Simulation summary

LiNiAsO4 (space group Imma); r2SCAN+U shifted to the HSE06 gap; n(0): 1.88; ion-clamped dielectric constant: 3.55; refractive index n (λ = 589 nm): 1.92; optical anisotropy Δn in the long-wavelength limit: 0.006; Δn at 589 nm: 0.008; Abbe number (ν_d): 40
Ba2Mg(OH)6 (space group P21/c); r2SCAN; energy above the convex hull: 0.0 meV per atom; cohesive energy E_c: 4.38 eV atom⁻¹; mass per unit volume: 4.26 g cm⁻³
BaAgBi (space group P63/mmc); r2SCAN + spin-orbit coupling (remark: The undoped crystal's own electrons and holes change the coefficient by 10 μV/K or more up to 10¹⁹ per cm³ at 300 K, up to 10¹⁹ at 600 K and up to 10²⁰ at 900 K, and the second set's often at heavier doping and lower temperature too. Those values, of which some even have their sign reversed, hang on the overlap, and on giving electrons and holes the same relaxation time. r2SCAN can close a real gap); intrinsic Seebeck coefficient at room temperature: -23 uV/K; intrinsic Seebeck coefficient at 600 K: -46 uV/K; intrinsic Seebeck coefficient at 900 K: -53 uV/K
D019 TiCo3; r2SCAN; abs(C_Q) for Co: 9.75 MHz; highest-frequency Co NQR line: 1.92 MHz
Ru(0001)/SnS2 monolayer; r2SCAN+rVV10 (remark: the sheet didn't stay whole); work of adhesion W_adh for rigid separation: 6.15 J m⁻²; interfacial spacing: 1.79 Å; WF of the contact: 5.14 eV; vacuum level change (sheet-covered minus bare surface): 0.745 eV
Sc2OS2 (space group C2/m); HSE06; calculated bandgap: 2.5 eV
Ge3TeSe2 (space group P3m1), Se on Ge's site, site 1b at 1/3 2/3 0.32, in the growth that favours it most; r2SCAN+rVV10 with HSE06 band edges (remark: further charges may be stable); energy of defect formation with the Fermi level at the gap centre: 0.87 eV
BaHgSe2 (space group Pmc21), manganese substitutional on mercury, Wyckoff position 2b at (0.5, 0.14, 0.51), most favourable chemical potential limit for the defect; r2SCAN+rVV10 with HSE06 band edges; formation energy E_f of the defect with charge -1 for a Fermi level at the top of the valence band: 1.94 eV
Zn2NCl (space group I-42d); HSE06; calculated direct band gap: 3.17 eV; calculated band gap including spin-orbit coupling: 3.16 eV [lab value: Zn2NCl (Pna21): band gap = 3.21 eV]
amorphous Si88B12 oxynitride with 51% N; r2SCAN+rVV10 (remark: a learned potential made the glass); mass density ρ_m: 2.649 g cm⁻³; modulus of elasticity in tension: 151.166 GPa; cation coordination number (mean): 3.871; mean bond distance: 1.667 Å; ΔE_f: -1.846 eV atom⁻¹
ZnFeSiO4 (space group Cmcm); r2SCAN+U; O 2p electron count per atom (filled states): 5.2; DOS-weighted average of E − E_VBM over occupied O 2p states: -4.70 eV
YRhPdSn (space group F-43m); HSE06; calculated bandgap: 0.0 eV